First-principles data

| Crystal | Symmetry | Case | Theory | Remark | Volume [Å³ per atom] | lab value |
|---|---|---|---|---|---|---|
| Co1 Ni2 Sc3 | P4/mmm | - | HISS | doubtful | 17 | - |
| Au4 Hf1 V1 | P4/mmm | - | r2SCAN meta-GGA | - | 18 | - |
| Bi1 La3 Mn8 O20 | Pm | - | r2SCAN+U | - | 12 | - |
| B2 Ba1 Ga2 O7 | R32 | - | N12 | - | 15 | B2 Ba1 Ga2 O7 (Cmcm): volume = 12.36 Å³/atom (diffraction) |
| O7 Ru1 Y2 | P-1 | - | r2SCAN+rVV10 | - | 14 | - |
| Al1 Fe1 Se4 Sr1 | P4/nbm | - | r2SCAN meta-GGA | - | 27 | - |
| Sr6IrO | P-31m | -0.8% uniaxial strain along [0001] | PET-OMAD-S (machine-learned potential) | - | 39 | - |
| RbPbIrH6 | F-43m | - | HSE06 hybrid DFT | - | 14 | - |
| rosiaite-type NiSb2O6 | P-31m | at 1.5 GPa | r2SCAN meta-GGA | - | 11 | - |
| ordered In0.25Al0.75P0.75Sb0.25 | Pmm2 | - | r2SCAN-L | - | 24 | - |
| ordered Ta2CSi0.5Ge0.5 | P-6m2 | - | DFT (PBEsol) | - | 14 | - |
| C1 K1 Nb2 S2 | R-3m | - | r2SCAN meta-GGA | - | 17 | - |